Co3Fe (#10); r²SCAN; iron 3d density of states at the Fermi energy per eV per iron atom 0.50; cobalt 3d density of states at the Fermi energy per eV per cobalt atom 0.71
Br5Cs2HfI (#107), (110) in-plane biaxial strain of +2%; HSE; average volume per atom 40.9 Å³/atom
C16H14MnN3O4 (#2); r2SCAN+rVV10; distance to the convex hull 228 meV per atom; E_coh per atom 5.12 eV/atom; crystal density 1.63 g/cm3
TiPdGe on InAlAs2(110); r2SCAN with HSE06 band edges (remark: this method failed its lab check); n-SBH 0.43 eV; p-SBH 0.93 eV
Al4V2O9 (P-3c1); r2SCAN+U+rVV10; average volume per atom 9.0 Å³/atom
SrNb2O6 (P-31m); r²SCAN; elastic bulk modulus 87 GPa
MgNTi3 (#221); r²SCAN; intrinsic London penetration depth from r²SCAN, with any correction for spin-orbit coupling 71 nm; clean-limit coherence length (r2SCAN, with any SOC correction) 2281 nm; product λ⟨ω²⟩ of EPC constant and mean square phonon frequency in r2SCAN, with any SOC correction 312 meV²; electron-phonon-coupling-weighted log-average phonon energy 23.8 meV
aluminium nitride (AlN), Hf_Al-Li_Al associate; HSE (remark: at or just beyond a band edge in HSE06); transition level ε(2-/1-) measured from the VBM 5.85 eV; transition level ε(2-/1-) measured down from the CBM -0.26 eV
As4GeNa8 (#227), V_Ge defect; r2SCAN with HSE06 band edges (remark: further charges may be stable); zero-phonon transition energy for hole capture by the q = +1 defect 0.39 eV; lattice relaxation energy for hole capture by the +1 charge state 0.21 eV; mean phonon energy Eph for capture of a hole by the +1 charge state 20 meV; Huang–Rhys factor S (lower bound, hole capture, q = +1) 10.4; classical activation barrier to radiationless hole capture at a centre of charge +1 0.04 eV
Fm-3m NdSe(100) on P63/mmc SrAgP(10-14), fit 2; r2SCAN+rVV10 with HSE06 band edges (remark: this method failed a lab check: a barrier's change between two metals on one substrate; 4f levels left out); n-SBH 0.729 eV; p-SBH 0.214 eV
ordered RbI0.75Cl0.25 (#65); r2SCAN+rVV10; mean Bader charge on rubidium atoms 0.83 e; mean Bader charge on iodine atoms -0.82 e; mean Bader charge on chlorine atoms -0.87 e
TlMnF3 (Pm-3m), -1% uniaxial strain along [001]; mBJ; me* 0.52 m₀
Bi2Ni (#12), +2.4% uniaxial strain parallel to [001]; rev-vdW-DF2; min. optical phonon freq. at Γ (imag. as negative) 46.97 cm⁻¹
YMn2Si2 (I4/mmm); GGA-PBEsol; min. optical phonon freq. at Γ (imag. as negative) 172.6 cm⁻¹
BaPb3 (#166), +2.25% axial strain along [0001] at fixed cross-section; PET-MAD-S 1.6 (machine-learned potential); energy relative to the unstrained structure 2.775 meV per atom; uniaxial stress (tension positive) 1.129 GPa
CrF6Y (#225); HSE; largest sphere-integrated Cr moment magnitude 2.43 μB
GaPSe4 (#82); r2SCAN+rVV10; mean onsite force constant of the gallium atoms 154 N/m; mean onsite force constant of the phosphorus atoms 280 N/m; mean onsite force constant of the selenium atoms 132 N/m
Al3NiRu2 (#123); HSE12; min. optical phonon freq. at Γ (imag. as negative) 124.0 cm⁻¹
AgInSiS4 (I-4); r²SCAN; Ag RMS displacement per axis at 0 K 0.054 Å; In RMS displacement per axis at 0 K 0.043 Å; Si RMS displacement per axis at 0 K 0.050 Å; S RMS displacement per axis at 0 K 0.056 Å
CuPaRbTe4 (#11); r2SCAN+rVV10; distance between the nearest copper and tellurium atoms 2.52 Å; distance between the nearest protactinium and tellurium atoms 2.96 Å; distance between the nearest rubidium and tellurium atoms 3.57 Å
Nb3S6Sb2 (#193); r²SCAN; electronic DOS at the Fermi energy 0.38 per eV per atom
Cu2O(SeO3) (P213); r²SCAN (remark: without LO-TO splitting); highest-frequency Γ mode without LO–TO splitting 798 cm⁻¹; vs lab value: highest zone-centre phonon = 831 cm⁻¹ (cubic P2_13, single crystal, 20 K, IR reflectance)
Hf3Ni12Zn (#123); r²SCAN; Drude plasma energy ħΩ_p 2.40 eV; Fermi-surface rms average of vF 3.33 ×10⁵ m/s; ρ0λ product 34.3 ×10⁻¹⁶ Ω m²; minimum plasma frequency 1.12 eV; largest principal value of ωp 2.83 eV; ρλ product along the best axis 24.7 ×10⁻¹⁶ Ω m²
ordered Ga0.2Al0.8N (#71), +1.5% uniaxial strain parallel to [010]; r²SCAN; longest Ga bond length in the first coordination shell 2.073 Å; ⟨ε⊥⟩ -0.421 %